PET-OMAD-S (machine-learned potential) gives rhombohedral ZnGeN2 (zinc germanium dinitride) (R-3m, No. 166) a lowest zone-centre optic mode frequency (negative when imaginary) of 102.7 cm-1, a mean coefficient of linear thermal expansion at T = 300 K of 11.10 ×10⁻⁶ K⁻¹, a linear thermal expansion coefficient perpendicular to the c axis at 300 K of 10.56 ×10⁻⁶ K⁻¹, a linear thermal expansion coefficient parallel to the c axis at 300 K of 12.20 ×10⁻⁶ K⁻¹, a mean Gruneisen parameter ⟨γ⟩ (300 K) of 2.039 and a Cp (300 K) of 80.52 J/(mol K).
PET-OMAD-S (machine-learned potential) predicts that trigonal Ga3Ni2 (P-3m1, No. 164) has a lowest zone-centre optic mode frequency (negative when imaginary) of 119.5 cm-1, a mean coefficient of linear thermal expansion at T = 300 K of 14.99 ×10⁻⁶ K⁻¹, a linear thermal expansion coefficient perpendicular to the c axis at 300 K of 16.10 ×10⁻⁶ K⁻¹, a linear thermal expansion coefficient parallel to the c axis at 300 K of 12.79 ×10⁻⁶ K⁻¹, a mean Gruneisen parameter ⟨γ⟩ (300 K) of 1.999 and a Cp (300 K) of 120.55 J/(mol K).
PBEsol predicts that tetragonal Ga2PBi (I-42d, No. 122) has a lowest zone-centre optic mode frequency (negative when imaginary) of 45.90 cm-1, a mean coefficient of linear thermal expansion at T = 300 K of 5.760 ×10⁻⁶ K⁻¹, a mean Gruneisen parameter ⟨γ⟩ (300 K) of 0.665, a Cp (300 K) of 92.88 J/(mol K) and a 298.15 K entropy of 144.08 J/(mol K).
PBEsol predicts that Ga3P2Sb (I-4m2) has a lowest zone-centre optic mode frequency (negative when imaginary) of 60.32 cm-1, a mean coefficient of linear thermal expansion at T = 300 K of 5.820 ×10⁻⁶ K⁻¹, a mean Gruneisen parameter ⟨γ⟩ (300 K) of 0.741, a Cp (300 K) of 136.38 J/(mol K) and a 298.15 K entropy of 184.08 J/(mol K).
PBEsol predicts that hcp elemental silver (Ag) (P6_3/mmc, No. 194) has a lowest zone-centre optic mode frequency (negative when imaginary) of 69.74 cm-1, a mean coefficient of linear thermal expansion at T = 300 K of 16.76 ×10⁻⁶ K⁻¹, a linear thermal expansion coefficient perpendicular to the c axis at 300 K of 15.54 ×10⁻⁶ K⁻¹, a linear thermal expansion coefficient parallel to the c axis at 300 K of 19.21 ×10⁻⁶ K⁻¹, a mean Gruneisen parameter ⟨γ⟩ (300 K) of 2.449 and a Cp (300 K) of 25.36 J/(mol K). Experiment gives Ag (Fm-3m) a linear thermal expansion coefficient of 19 10⁻⁶/K (298 K), a linear thermal expansion coefficient of 18.9 10⁻⁶/K (298 K, CRC Handbook value), a Grüneisen parameter of 2.47 (thermodynamic identity) and a heat capacity of 6.01 cal/(mol K). Experiment gives Ag (fcc, Fm-3m) a linear thermal expansion coefficient of 19.1 10⁻⁶/K (273 to 373 K).
PET-OMAD-S (machine-learned potential) gives orthorhombic SrSn (Cmcm, No. 63) a lowest zone-centre optic mode frequency (negative when imaginary) of 54.29 cm-1, a mean coefficient of linear thermal expansion at T = 300 K of 18.25 ×10⁻⁶ K⁻¹, a mean Gruneisen parameter ⟨γ⟩ (300 K) of 1.508, a Cp (300 K) of 50.16 J/(mol K) and a 298.15 K entropy of 92.80 J/(mol K).
PET-OMAD-S (machine-learned potential) predicts that cubic Pd2Si (dipalladium silicide) (Fm-3m, No. 225) has a lowest zone-centre optic mode frequency (negative when imaginary) of 195.7 cm-1, a mean coefficient of linear thermal expansion at T = 300 K of 10.04 ×10⁻⁶ K⁻¹, a mean Gruneisen parameter ⟨γ⟩ (300 K) of 2.074, a Cp (300 K) of 69.81 J/(mol K) and a 298.15 K entropy of 91.71 J/(mol K). As measured, Pd2Si (P-62m) has a linear thermal expansion coefficient of 15.5 10⁻⁶/K.
PET-OMAD-S (machine-learned potential) gives anatase TiO2 (I41/amd) a lowest zone-centre optic mode frequency (negative when imaginary) of 124.6 cm-1, a mean coefficient of linear thermal expansion at T = 300 K of 6.415 ×10⁻⁶ K⁻¹, a mean Gruneisen parameter ⟨γ⟩ (300 K) of 1.272, a Cp (300 K) of 56.61 J/(mol K) and a 298.15 K entropy of 52.50 J/(mol K). As measured, it has a linear thermal expansion coefficient of 10.2 10⁻⁶/K (anatase, polycrystal), a heat capacity of 55.3 J/(mol K) (anatase, 298.15 K) and a standard entropy of 50 J/(mol K) (anatase, 298.15 K). As measured, TiO2 (rutile, P42/mnm) has a Grüneisen parameter of 1.72 (298 K, thermal, from Hill average bulk modulus, ultrasonic pulse).
PBEsol gives Heusler TiCu2In a lowest zone-centre optic mode frequency (negative when imaginary) of 137.5 cm-1, a mean coefficient of linear thermal expansion at T = 300 K of 13.12 ×10⁻⁶ K⁻¹, a mean Gruneisen parameter ⟨γ⟩ (300 K) of 1.959, a Cp (300 K) of 98.32 J/(mol K) and a 298.15 K entropy of 142.08 J/(mol K).
PBEsol predicts that D022 TiAl3 (I4/mmm) has a lowest zone-centre optic mode frequency (negative when imaginary) of 202.5 cm-1, a mean coefficient of linear thermal expansion at T = 300 K of 10.67 ×10⁻⁶ K⁻¹, a linear thermal expansion coefficient perpendicular to the c axis at 300 K of 10.76 ×10⁻⁶ K⁻¹, a linear thermal expansion coefficient parallel to the c axis at 300 K of 10.49 ×10⁻⁶ K⁻¹, a mean Gruneisen parameter ⟨γ⟩ (300 K) of 1.509 and a Cp (300 K) of 89.92 J/(mol K). Experimentally, it has a linear thermal expansion coefficient of 14 10⁻⁶/K, a linear thermal expansion coefficient of 13.5 10⁻⁶/K and a heat capacity of 90.48 J/(mol K) (powder, 298.15 K, adiabatic calorimetry).
PBEsol gives LaRh3B (Pm-3m) a lowest zone-centre optic mode frequency (negative when imaginary) of 97.40 cm-1, a mean coefficient of linear thermal expansion at T = 300 K of 8.140 ×10⁻⁶ K⁻¹, a mean Gruneisen parameter ⟨γ⟩ (300 K) of 1.833, a Cp (300 K) of 114.20 J/(mol K) and a 298.15 K entropy of 158.85 J/(mol K).
PET-OMAD-S (machine-learned potential) predicts that cubic TiOS (P2_13, No. 198) has a lowest zone-centre optic mode frequency (negative when imaginary) of 162.2 cm-1, a mean coefficient of linear thermal expansion at T = 300 K of 7.349 ×10⁻⁶ K⁻¹, a mean Gruneisen parameter ⟨γ⟩ (300 K) of 1.270, a Cp (300 K) of 61.68 J/(mol K) and a 298.15 K entropy of 58.98 J/(mol K).
PET-OMAD-S (machine-learned potential) predicts that wurtzite zinc(II) sulfide (ZnS) (P6_3mc, No. 186) has a lowest zone-centre optic mode frequency (negative when imaginary) of 71.17 cm-1, a mean coefficient of linear thermal expansion at T = 300 K of 8.532 ×10⁻⁶ K⁻¹, a linear thermal expansion coefficient perpendicular to the c axis at 300 K of 8.806 ×10⁻⁶ K⁻¹, a linear thermal expansion coefficient parallel to the c axis at 300 K of 7.984 ×10⁻⁶ K⁻¹, a mean Gruneisen parameter ⟨γ⟩ (300 K) of 0.987 and a Cp (300 K) of 45.34 J/(mol K). In experiments on ZnS (P63mc), the linear thermal expansion coefficient is 6.2 10⁻⁶/K (wurtzite 2H, 298 K, average coefficient). In experiments on ZnS (phase not stated), the Grüneisen parameter is 0.75 (high-temperature value, thermal expansion). In experiments on ZnS (sphalerite, F-43m), the heat capacity is 10.8 cal/(mol K) (298 K).
PBEsol gives tetragonal HfZr2C3 (I4/mmm, No. 139) a lowest zone-centre optic mode frequency (negative when imaginary) of 152.1 cm-1, a mean coefficient of linear thermal expansion at T = 300 K of 5.346 ×10⁻⁶ K⁻¹, a mean Gruneisen parameter ⟨γ⟩ (300 K) of 1.556, a Cp (300 K) of 114.18 J/(mol K) and a 298.15 K entropy of 107.40 J/(mol K).
PBEsol predicts that AlB2-type titanium diboride (TiB2) (at 2.5 GPa) has a lowest zone-centre optic mode frequency (negative when imaginary) of 532.6 cm-1, a mean coefficient of linear thermal expansion at T = 300 K of 4.442 ×10⁻⁶ K⁻¹, a linear thermal expansion coefficient perpendicular to the c axis at 300 K of 3.334 ×10⁻⁶ K⁻¹, a linear thermal expansion coefficient parallel to the c axis at 300 K of 6.659 ×10⁻⁶ K⁻¹, a mean Gruneisen parameter ⟨γ⟩ (300 K) of 1.267 and a Cp (300 K) of 43.26 J/(mol K). Experimentally, TiB2 (P6/mmm) at ambient pressure has a linear thermal expansion coefficient of 8 10⁻⁶/K, a linear thermal expansion coefficient of 8.65 10⁻⁶/K (polycrystal, along c, 298 to 1023 K, high-temperature X-ray diffraction) and a heat capacity of 10.58 cal/(mol K) (298 K). Experimentally, TiB2 (hexagonal, P6/mmm) at ambient pressure has a linear thermal expansion coefficient of 6.6 10⁻⁶/K (in the basal plane, 298 to 1273 K).
PBEsol predicts that trigonal GaAl2P3 (P3m1, No. 156) has a lowest zone-centre optic mode frequency (negative when imaginary) of 78.50 cm-1, a mean coefficient of linear thermal expansion at T = 300 K of 3.346 ×10⁻⁶ K⁻¹, a linear thermal expansion coefficient perpendicular to the c axis at 300 K of 3.312 ×10⁻⁶ K⁻¹, a linear thermal expansion coefficient parallel to the c axis at 300 K of 3.412 ×10⁻⁶ K⁻¹, a mean Gruneisen parameter ⟨γ⟩ (300 K) of 0.503 and a Cp (300 K) of 126.36 J/(mol K).
PBEsol gives hcp metallic lithium (Li) a lowest zone-centre optic mode frequency (negative when imaginary) of 95.63 cm-1, a mean coefficient of linear thermal expansion at T = 300 K of 35.38 ×10⁻⁶ K⁻¹, a linear thermal expansion coefficient perpendicular to the c axis at 300 K of 28.35 ×10⁻⁶ K⁻¹, a linear thermal expansion coefficient parallel to the c axis at 300 K of 49.43 ×10⁻⁶ K⁻¹, a mean Gruneisen parameter ⟨γ⟩ (300 K) of 0.767 and a Cp (300 K) of 23.45 J/(mol K). In experiments on Li (Im-3m), the linear thermal expansion coefficient is 46 10⁻⁶/K (298 K), the linear thermal expansion coefficient is 45 10⁻⁶/K (298 K), the Grüneisen parameter is 0.81 and the heat capacity is 24.8 J/(mol K) (298.15 K, evaluated compilation).
PBEsol predicts that trigonal YAl2Si2 (P-3m1, No. 164) has a lowest zone-centre optic mode frequency (negative when imaginary) of 151.0 cm-1, a mean coefficient of linear thermal expansion at T = 300 K of 9.809 ×10⁻⁶ K⁻¹, a mean Gruneisen parameter ⟨γ⟩ (300 K) of 1.304, a Cp (300 K) of 112.30 J/(mol K) and a 298.15 K entropy of 129.85 J/(mol K).
PET-OMAD-S (machine-learned potential) predicts that chalcopyrite lithium gallium ditelluride (LiGaTe2) (I-42d, No. 122) has a lowest zone-centre optic mode frequency (negative when imaginary) of 42.22 cm-1, a mean coefficient of linear thermal expansion at T = 300 K of 16.67 ×10⁻⁶ K⁻¹, a mean Gruneisen parameter ⟨γ⟩ (300 K) of 1.054, a Cp (300 K) of 94.40 J/(mol K) and a 298.15 K entropy of 154.08 J/(mol K). In experiments on it, the linear thermal expansion coefficient is 9.8 10⁻⁶/K (chalcopyrite, 303 to 563 K, variable-temperature powder XRD).
PET-OMAD-S (machine-learned potential) gives hexagonal close-packed rhenium (Re) (at 8 GPa) a lowest zone-centre optic mode frequency (negative when imaginary) of 120.2 cm-1, a mean coefficient of linear thermal expansion at T = 300 K of 8.661 ×10⁻⁶ K⁻¹, a linear thermal expansion coefficient perpendicular to the c axis at 300 K of 8.550 ×10⁻⁶ K⁻¹, a linear thermal expansion coefficient parallel to the c axis at 300 K of 8.885 ×10⁻⁶ K⁻¹, a mean Gruneisen parameter ⟨γ⟩ (300 K) of 3.373 and a Cp (300 K) of 24.61 J/(mol K). Experiment gives Re (P63/mmc) at ambient pressure a linear thermal expansion coefficient of 6.25 10⁻⁶/K (along c, 293 to 1200 K) and a Grüneisen parameter of 2.44. Experiment gives Re (hcp (A3), P63/mmc) at ambient pressure a linear thermal expansion coefficient of 6.7 10⁻⁶/K (in the basal plane, 293 to 773 K). Experiment gives Re (hcp, P63/mmc) at ambient pressure a linear thermal expansion coefficient of 6.7 10⁻⁶/K (293 K) and a heat capacity of 25.48 J/(mol K) (298.15 K).
PBEsol gives nickeline (nickel monoarsenide) (NiAs) (P6_3/mmc, No. 194) a lowest zone-centre optic mode frequency (negative when imaginary) of 116.0 cm-1, a mean coefficient of linear thermal expansion at T = 300 K of 12.12 ×10⁻⁶ K⁻¹, a linear thermal expansion coefficient perpendicular to the c axis at 300 K of 10.77 ×10⁻⁶ K⁻¹, a linear thermal expansion coefficient parallel to the c axis at 300 K of 14.83 ×10⁻⁶ K⁻¹, a mean Gruneisen parameter ⟨γ⟩ (300 K) of 1.970 and a Cp (300 K) of 48.74 J/(mol K).
PBEsol gives KZnP (P63/mmc) a lowest zone-centre optic mode frequency (negative when imaginary) of 57.58 cm-1, a mean coefficient of linear thermal expansion at T = 300 K of 18.70 ×10⁻⁶ K⁻¹, a linear thermal expansion coefficient perpendicular to the c axis at 300 K of 7.451 ×10⁻⁶ K⁻¹, a linear thermal expansion coefficient parallel to the c axis at 300 K of 41.21 ×10⁻⁶ K⁻¹, a mean Gruneisen parameter ⟨γ⟩ (300 K) of 1.250 and a Cp (300 K) of 71.34 J/(mol K).
PET-OMAD-S (machine-learned potential) predicts that trigonal InAlSb2 (P3m1, No. 156) has a lowest zone-centre optic mode frequency (negative when imaginary) of 39.67 cm-1, a mean coefficient of linear thermal expansion at T = 300 K of 2.063 ×10⁻⁶ K⁻¹, a linear thermal expansion coefficient perpendicular to the c axis at 300 K of 3.819 ×10⁻⁶ K⁻¹, a linear thermal expansion coefficient parallel to the c axis at 300 K of -1.451 ×10⁻⁶ K⁻¹, a mean Gruneisen parameter ⟨γ⟩ (300 K) of 0.231 and a Cp (300 K) of 94.28 J/(mol K).
PBEsol gives trigonal Pb2MgS3 (P-3m1, No. 164) a lowest zone-centre optic mode frequency (negative when imaginary) of 49.58 cm-1, a mean coefficient of linear thermal expansion at T = 300 K of 17.56 ×10⁻⁶ K⁻¹, a linear thermal expansion coefficient perpendicular to the c axis at 300 K of 15.08 ×10⁻⁶ K⁻¹, a linear thermal expansion coefficient parallel to the c axis at 300 K of 22.51 ×10⁻⁶ K⁻¹, a mean Gruneisen parameter ⟨γ⟩ (300 K) of 1.990 and a Cp (300 K) of 147.30 J/(mol K).
PET-OMAD-S (machine-learned potential) gives Heusler ZrNi2In a lowest zone-centre optic mode frequency (negative when imaginary) of 109.4 cm-1, a mean coefficient of linear thermal expansion at T = 300 K of 13.53 ×10⁻⁶ K⁻¹, a mean Gruneisen parameter ⟨γ⟩ (300 K) of 2.223, a Cp (300 K) of 98.28 J/(mol K) and a 298.15 K entropy of 147.72 J/(mol K).
PBEsol predicts that monoclinic GaAl2PN2 (Cm, No. 8) has a lowest zone-centre optic mode frequency (negative when imaginary) of 154.1 cm-1, a mean coefficient of linear thermal expansion at T = 300 K of 3.797 ×10⁻⁶ K⁻¹, a mean Gruneisen parameter ⟨γ⟩ (300 K) of 0.715, a Cp (300 K) of 110.28 J/(mol K) and a 298.15 K entropy of 99.84 J/(mol K).
PET-OMAD-S (machine-learned potential) predicts that tetragonal OsO2 (osmium(IV) oxide) (P4_2/mnm, No. 136) has a lowest zone-centre optic mode frequency (negative when imaginary) of 155.2 cm-1, a mean coefficient of linear thermal expansion at T = 300 K of 2.361 ×10⁻⁶ K⁻¹, a mean Gruneisen parameter ⟨γ⟩ (300 K) of 0.701, a Cp (300 K) of 54.24 J/(mol K) and a 298.15 K entropy of 52.68 J/(mol K). Experiment gives it a linear thermal expansion coefficient of 0 10⁻⁶/K (rutile, along c, 298 K), a heat capacity of 13.646 cal/(mol K) (298 K) and a standard entropy of 51.882 J/(mol K) (298 K).
PBEsol predicts that ZrTi2C3 (Immm) has a lowest zone-centre optic mode frequency (negative when imaginary) of 248.8 cm-1, a mean coefficient of linear thermal expansion at T = 300 K of 5.856 ×10⁻⁶ K⁻¹, a mean Gruneisen parameter ⟨γ⟩ (300 K) of 1.605, a Cp (300 K) of 108.84 J/(mol K) and a 298.15 K entropy of 86.64 J/(mol K).
PBEsol predicts that trigonal SrGaGeH (P3m1, No. 156) has a lowest zone-centre optic mode frequency (negative when imaginary) of 119.6 cm-1, a mean coefficient of linear thermal expansion at T = 300 K of 14.62 ×10⁻⁶ K⁻¹, a linear thermal expansion coefficient perpendicular to the c axis at 300 K of 10.71 ×10⁻⁶ K⁻¹, a linear thermal expansion coefficient parallel to the c axis at 300 K of 22.44 ×10⁻⁶ K⁻¹, a mean Gruneisen parameter ⟨γ⟩ (300 K) of 1.231 and a Cp (300 K) of 78.64 J/(mol K).
PET-OMAD-S (machine-learned potential) gives half-Heusler TaFeSb a lowest zone-centre optic mode frequency (negative when imaginary) of 178.5 cm-1, a mean coefficient of linear thermal expansion at T = 300 K of 8.381 ×10⁻⁶ K⁻¹, a mean Gruneisen parameter ⟨γ⟩ (300 K) of 1.893, a Cp (300 K) of 70.50 J/(mol K) and a 298.15 K entropy of 92.97 J/(mol K).
PET-OMAD-S (machine-learned potential) predicts that GaAl2Sb2As (I-4m2) has a lowest zone-centre optic mode frequency (negative when imaginary) of 56.42 cm-1, a mean coefficient of linear thermal expansion at T = 300 K of 4.913 ×10⁻⁶ K⁻¹, a mean Gruneisen parameter ⟨γ⟩ (300 K) of 0.563, a Cp (300 K) of 138.24 J/(mol K) and a 298.15 K entropy of 201.54 J/(mol K).
PET-OMAD-S (machine-learned potential) gives purple plague (AuAl2) a lowest zone-centre optic mode frequency (negative when imaginary) of 221.3 cm-1, a mean coefficient of linear thermal expansion at T = 300 K of 11.58 ×10⁻⁶ K⁻¹, a mean Gruneisen parameter ⟨γ⟩ (300 K) of 1.678, a Cp (300 K) of 69.78 J/(mol K) and a 298.15 K entropy of 91.17 J/(mol K).